claudetite As2O3 (space group P21/c) / HSE06 / theoretical E_gap 4.70 eV; vs measured: band gap 4.0 eV (monoclinic)
Cu3 Rb1 S2 (space group C2/m, no. 12) / r2SCAN / phonon free energy at 50 K 26 meV per atom / phonon free energy at 100 K 20 meV per atom / phonon free energy at 200 K -4 meV per atom / phonon free energy at 298 K -40 meV per atom / phonon free energy at 600 K -191 meV per atom / phonon free energy at 1000 K -452 meV per atom
Ag2 Ga1 S4 Sc1 (space group I-4, no. 82) / r²SCAN shifted to the HSE06 gap / refractive index extrapolated to infinite wavelength 2.40 / electronic part of the relative permittivity (ε_el) 5.77 / refractive index at a wavelength of 589 nm 2.57 / long-wavelength refractive-index anisotropy 0.017 / birefringence at a wavelength of 589 nm 0.013 / V_d 11
Ag4 Te4 Ti1 (space group I-42m, no. 121) / r²SCAN+rVV10 and r²SCAN / effective LO phonon energy ħω_LO 18 meV
Cl4 H8 Si5 (space group I-4, no. 82) / r²SCAN+rVV10 / volume 16.8 Å³/atom; vs measured: volume 17.44 Å³/atom (150 K, diffraction)
Cu1 Ga4 Ir5 (space group P4/mmm, no. 123) / r2SCAN / volume-normalized absorption cross section of a small nanosphere in water (400–700 nm) 15 μm²/μm³ / volume-normalized absorption cross section of a small nanosphere in water (700–1350 nm) 6.1 μm²/μm³
Cl8 Co1 Mg3 (space group R-3m, no. 166) / r²SCAN+U+rVV10 / phonon free energy at 50 K 37 meV per atom / phonon free energy at 100 K 34 meV per atom / phonon free energy at 200 K 18 meV per atom / phonon free energy at 298 K -7 meV per atom / phonon free energy at 600 K -128 meV per atom / phonon free energy at 1000 K -348 meV per atom
Mg3Si9B36C (space group R3m) / r2SCAN / 1D u_rms(Mg) at 298 K 0.165 angstrom / 1D u_rms(Si) at 298 K 0.060 angstrom / 1D u_rms(B) at 298 K 0.060 angstrom / 1D u_rms(C) at 298 K 0.054 angstrom
Al3 As1 In1 P2 Sb1 (space group Cm, no. 8), under biaxial strain of +2% in the (100) plane, other dimensions fixed / LDA / theoretical E_gap 0.63 eV
Fe1 O4 V1 (space group I41md, no. 109) / r²SCAN+U / weak ferromagnetic magnetization μ_0M 0 mT
Co5 Fe1 (space group P4/mmm, no. 123), (110) surface, slab thickness = 3.5 Å / PBEsol+SOC / magnetic moment 1.96 Bohr magnetons per atom
In1 N2 Ta1 (space group I-42d, no. 122), (213) surface / r²SCAN+rVV10 (remark: perhaps lowered by a distortion) / surface energy per unit area 0.93 J m-2
Ba1 Ge1 Si1 (space group Pmmm, no. 47) / r2SCAN (remark: metallic, and in good metals electrons carry most of the heat) / bulk modulus divided by modulus of rigidity 1.71 / longitudinal acoustic velocity 3.76 km/s / shear wave velocity 2.16 km/s / average sound velocity 2.39 km/s / Debye temperature T_D 234 K / glass limit of κ_lat 0.49 W/m·K
Sr1 Te2 (space group I4/mcm, no. 140) / r²SCAN+rVV10 / magnetic moment 0.00 Bohr magnetons per atom
Ag4 Ba1 La1 (space group Pmmm, no. 47) / r2SCAN / volume 26.9 Å³/atom
Cs2TiO2S (space group Cmcm) / r²SCAN+SOC / spin-splitting energy ΔE (VB) 0.00 meV / k-linear spin-splitting coefficient of the valence band 0.00 eV Å / conduction band spin-splitting energy 0.00 meV / linear spin-splitting coefficient of the conduction band 0.00 eV Å